DFT results

With PET-OMAD-S (machine-learned potential), we obtain for anatase-type TaNO a V/N of 13 Å³/atom. Experiment gives TaNO (P21/c) a volume of 10.76 Å³/atom (diffraction).
Calculations on BaOsF<sub>6</sub> (No. 148) with r²SCAN yield a shortest Os–F distance of 1.95 Å and a shortest Ba–F distance of 2.80 Å.
Calculations on Al<sub>2</sub>PoTe<sub>2</sub> (No. 44) with r²SCAN yield a formation energy per atom of -0.5 eV atom⁻¹.
Calculations on Mn substituting for Ru in Ru3Pt (P63/mmc) (5.56% Mn) with GGA-PBEsol yield a mean density of states in a window of roughly ±0.4 eV centred on E<sub>F</sub> of 1.079 states/eV per atom, a spin polarization around the Fermi energy of 3.57 %, a total spin magnetic moment of the cell of 1.897 Bohr magnetons and a largest atomic spin magnetic moment of 2.515 Bohr magnetons.